{"compound": "LaNPdSi", "space_group": "P4/nmm", "method": "r²SCAN", "electrons per atom (filled shells, Si 3p)": 2.3, "band centre from the Fermi level (filled shells, Si 3p) [eV]": -4.19, "electrons per atom (filled shells, N 2p)": 4.1, "band centre from the Fermi level (filled shells, N 2p) [eV]": -4.01}
{"compound": "Rh2IrPd", "space_group": "R-3m", "method": "r²SCAN", "nearest neighbours (Rh–Ir) [Å]": 2.67, "nearest neighbours (Pd–Pd) [Å]": 2.71}
{"compound": "F₁₂Hg₃Rb₅", "space_group": "P-62m", "method": "HSE06", "sizes of the largest moments within atomic spheres (Hg) [μB]": 0.11}
{"compound": "NiSe2", "space_group": "P-3m1", "method": "r2SCAN+rVV10", "interband ε2 (0.5 eV)": 37, "interband ε2 (0.75 eV)": 40, "interband ε2 (1 eV)": 32, "interband ε2 (1.25 eV)": 34, "interband ε2 (1.5 eV)": 29, "interband ε2 (2 eV)": 23}
{"compound": "B₂F₈Mn", "space_group": "C2/m", "method": "r2SCAN + SOC", "spin magnetisation [T]": 0.48}
{"compound": "Au₂Cu₆Pd₄Y", "space_group": "Immm", "system": "(013)-oriented surface", "method": "r²SCAN", "work function [eV]": 4.59}
{"compound": "CaBiNiO5", "space_group": "P21/c", "method": "r2SCAN+U", "energy of formation [eV per atom]": -1.50}
{"compound": "MoPd₃", "space_group": "I4/mmm", "method": "r²SCAN", "remark": "without LO-TO splitting", "top optical phonon [cm⁻¹]": 221}
{"compound": "BaIn", "space_group": "Cmcm", "method": "PBEsol", "bulk modulus [GPa]": 20}
{"compound": "CoSb2O6", "space_group": "P321", "method": "r2SCAN+U", "energy above hull [meV/atom]": 77, "density [g/cm³]": 6.71, "formation energy with spin-orbit coupling [eV/atom]": -1.549}
{"compound": "Fe₂MnV", "space_group": "P4/mmm", "method": "r²SCAN", "absorption of a small sphere in water (400 to 700 nm) [μm²/μm³]": 11, "absorption of a small sphere in water (700 to 1350 nm) [μm²/μm³]": 4.2}
{"compound": "As₆O₂₄SrZr₄", "space_group": "R-3", "system": "N substitutional on O (NO), 18f site, fractional coordinates 0.01, 0.18, 0.09", "method": "DD-RSH-CAM", "transition level above valence band (+1/0) [eV]": 3.37, "transition level below conduction band (+1/0) [eV]": 5.61, "transition level above valence band (0/-1) [eV]": 4.74, "transition level below conduction band (0/-1) [eV]": 4.24}
{"compound": "InNaS₂", "space_group": "P-3m1", "method": "r²SCAN", "energy of formation [eV per atom]": -1.09}
{"compound": "I-Cu2WS4", "space_group": "I-42m", "system": "Mg on Cu's site, in the growth that favours it most", "method": "r2SCAN+rVV10 with HSE06 band edges", "formation energy with Fermi level at valence band top (charge +1) [eV]": 1.11, "formation energy with Fermi level at valence band top (charge 0) [eV]": 2.54, "formation energy with Fermi level at valence band top (charge -1) [eV]": 4.95}
{"compound": "Ba₄Mn₃O₁₂Sc", "space_group": "R-3m", "method": "r2SCAN+U", "mean phonon frequency (Ba) [cm-1]": 99, "mean phonon frequency (Mn) [cm-1]": 317, "mean phonon frequency (Sc) [cm-1]": 240, "mean phonon frequency (O) [cm-1]": 392}
{"compound": "GdNi₃", "space_group": "R-3m", "system": "(01-12)-oriented surface, terminated by 3 Ni, with Gd beneath", "method": "r²SCAN", "work function [eV]": 3.64}
{"compound": "O₂₅P₆Si₅", "space_group": "R-3", "system": "negative charge carriers (e⁻)", "method": "r2SCAN + SOC", "Seebeck coefficient at 900 K (doping 1e+18 per cm³) [μV/K]": -559, "Seebeck coefficient at 900 K (doping 1e+19 per cm³) [μV/K]": -362, "Seebeck coefficient at 900 K (doping 1e+20 per cm³) [μV/K]": -176}
{"compound": "mazorite (Ba₃O₈P₂)", "method": "HSE06", "volume [Å³ per atom]": 14.8, "observed": "volume = 14.64 Å³/atom (diffraction)"}
{"compound": "BiHfO₆Ta", "space_group": "P-31c", "method": "r²SCAN", "electronic permittivity": 5.17, "ionic permittivity": 97.3, "refractive index": 2.27, "birefringence": 0.087, "reflectance below the gap": 0.151, "electronic polarisability [Å³ per formula unit]": 17.2}
{"compound": "C4H11N2O6P", "space_group": "P21", "method": "r2SCAN+rVV10", "energy above hull [meV/atom]": 155, "cohesive energy [eV/atom]": 4.42, "density [g/cm³]": 1.63}
{"compound": "C₅Zr₆", "space_group": "C2/c", "method": "r²SCAN", "remark": "metallic, and in good metals electrons carry most of the heat", "bulk over shear modulus": 1.30, "longitudinal sound speed [km/s]": 7.79, "transverse sound speed [km/s]": 4.80, "mean sound speed [km/s]": 5.30, "Debye temperature [K]": 649, "minimum lattice thermal conductivity [W/(m K)]": 1.6}
{"compound": "Cd₂Cl₄Cs₃F₃", "space_group": "Imm2", "method": "r2SCAN+rVV10", "mean Bader charge (Cs) [e]": 0.87, "mean Bader charge (Cd) [e]": 1.38, "mean Bader charge (Cl) [e]": -0.74, "mean Bader charge (F) [e]": -0.80}
{"compound": "Ba₃Br₈Pb", "space_group": "I4/mmm", "method": "r2SCAN+rVV10", "energy above hull [meV/atom]": 35, "cohesive energy [eV/atom]": 3.95, "density [g/cm³]": 4.81, "formation energy with spin-orbit coupling [eV/atom]": -2.118}
{"compound": "Ag₃As₂FrK₂", "space_group": "R-3m", "method": "r2SCAN+rVV10", "mean Bader basin volume (Fr) [Å³]": 40.9, "mean Bader basin volume (K) [Å³]": 21.4, "mean Bader basin volume (Ag) [Å³]": 25.4, "mean Bader basin volume (As) [Å³]": 34.5}
{"compound": "Ca₂Cu₃P₄", "space_group": "Ibam", "method": "r²SCAN", "calculated band gap [eV]": 0.00}
{"compound": "NiRh₂V", "space_group": "P4/mmm", "method": "r²SCAN", "lowest optical phonon at the zone centre (negative if imaginary) [cm⁻¹]": 133.8}
{"compound": "Cd₂MgSTe₂", "space_group": "P3m1", "method": "N12", "bulk modulus [GPa]": 42}
{"compound": "C₃₀H₂₂Cl₂N₂O₄Pt", "space_group": "P-1", "method": "r2SCAN+rVV10", "quadrupole coupling size (Cl) [MHz]": 40.5, "highest NQR line (Cl) [MHz]": 20.3}
{"compound": "Ti2VAu", "space_group": "P42/mmc", "method": "r²SCAN", "remark": "without LO-TO splitting", "top optical phonon [cm⁻¹]": 356}
{"compound": "CuSn₂Zr", "space_group": "P4/nmm", "system": "paired Cu-on-Sn and Sn-on-Cu antisites, charge: 0", "method": "r²SCAN", "energy to exchange two nearby atoms [eV]": 1.27}
{"compound": "KLaPuBr6", "space_group": "P-31c", "method": "r2SCAN+rVV10", "calculated least direct gap [eV]": 0.53, "calculated band gap with spin-orbit coupling [eV]": 0.31}
{"compound": "Se₆Sn₂Zr", "space_group": "P-3m1", "method": "r2SCAN+D3(BJ)", "energy of formation [eV per atom]": -0.82}